Simulation summary

- Ge: the Ge(001) surface with 3 O and 2 H added, structure a63769: PBEsol energy relative to the starting structure -2.69 eV
- K<sub>2</sub>NiPt<sub>2</sub>S<sub>4</sub> in Fmmm: DD-r2SCANH with spin-orbit coupling DD-r²SCANH E<sub>g</sub>(min. direct) − E<sub>g</sub>(fundamental) 0.02 eV
- Mg<sub>2</sub>ScSi<sub>2</sub> in P4/mbm: DFT-PBE cell volume per atom 19.7 Å³ per atom
- AgRh<sub>3</sub> in P4/mmm: DFT-r2SCAN wavenumber of the lowest-lying optical phonon at the Brillouin zone centre (negative if imaginary) 99.18 cm^-1
- Al<sub>5</sub>SiTi<sub>2</sub> in P4/mmm: DFT-PBE cell volume per atom 15.5 Å³ per atom
- Ti2HfCN2 in I4mm: DFT-PBEsol c<sub>33</sub> 534.6 GPa, c<sub>44</sub> 168.6 GPa, isotropically averaged Drude plasma energy 5.782 eV, basal-plane Drude plasma energy ħω_p 6.532 eV, Drude ħω_p (c-axis component) 3.870 eV, product of resistivity and electron mean free path, averaged over directions 9.784 10⁻¹⁶ Ω m²
- H<sub>3</sub>MnO<sub>4</sub>Tl in C2: r2SCAN+rVV10 enthalpy of formation -1.31 eV per atom
- Fe<sub>2</sub>Ni<sub>3</sub>Pt<sub>3</sub> in Pmmm: DFT-r2SCAN mass density 14.01 g/cm³, E<sub>hull</sub> (compound itself excluded from the hull) 16 meV/atom, cohesive energy E<sub>c</sub> 5.30 eV per atom, electronic density of states at the Fermi level N(E<sub>F</sub>) 0.56 per eV per atom
- α-zirconium in P6<sub>3</sub>/mmc: DFT-PBEsol c<sub>13</sub> 72.41 GPa, c<sub>33</sub> 172.5 GPa, c<sub>44</sub> 22.56 GPa, ν<sub>VRH</sub> 0.355, isotropic aggregate V<sub>P</sub> 4.576 km s⁻¹, transverse wave speed c<sub>T</sub> in a polycrystalline solid 2.169 km s⁻¹; vs measured: C13 65.3 GPa (single crystal, ultrasonic), C33 165.17 GPa (α (hcp), single crystal, 298 K, adiabatic), C44 33 GPa (hexagonal, single crystal), Poisson's ratio 0.331 (sound velocities), longitudinal speed of sound 4.65 km/s (polycrystal, 293 K), transverse speed of sound 2.36 km/s
- body-centered cubic potassium metal, under an applied pressure of 2 GPa: DFT-r2SCAN λ<sub>e</sub>-ph 0.056, average distance an electron travels between collisions at room temperature 81.29 nm; vs measured: K (Im-3m) at ambient pressure: electron–phonon coupling constant 0.13 (recommended thermodynamic lambda)
- TiAg in P4/nmm: PET-OMat-S (machine-learned potential) enthalpy of formation -0.05 eV per atom; vs measured: formation enthalpy -3.199 kJ/mol (powder, direct synthesis calorimetry)
- HfSiC2 in P3m1: DFT-PBEsol Hill-averaged shear modulus G<sub>H</sub> 61.22 GPa, Young's modulus (Voigt–Reuss–Hill average) 164.0 GPa, c<sub>11</sub> 284.6 GPa, c<sub>12</sub> 102.3 GPa, c<sub>13</sub> 131.3 GPa